Crystal & Space group & experiment & Theory & Bulk modulus B [GPa] \\
\hline
Sc$_{3}$Ga$_{2}$Al$_{3}$P$_{8}$ & Cmm2 & - & PET-OMAD-S (machine-learned potential) & 75 \\
beta-PbTeO$_{3}$ & - & - & DFT-r2SCAN & 36 \\
Sc$_{6}$CoSb$_{2}$ & P$\bar{6}$2m & - & DFT-r2SCAN & 78 \\
Mg$_{5}$Rh$_{6}$As & Immm & - & DFT-r2SCAN & 140 \\
Nb$_{2}$AlC MAX phase & - & bulk modulus = 208 GPa (anvil cell compression) & revTPSS & 186 \\
Sr$_{3}$UN$_{4}$ & P2/c & - & DFT-r2SCAN & 106 \\
melilite-type Ca$_{2}$MgSi$_{2}$O$_{7}$ & - & bulk modulus = 93.5 GPa (powder, synchrotron X-ray diffraction) & RPBE & 75 \\
Sc$_{2}$Ta$_{2}$AlC$_{2}$Cl & P6$_{3}$/mmc & - & DFT-r2SCAN & 145 \\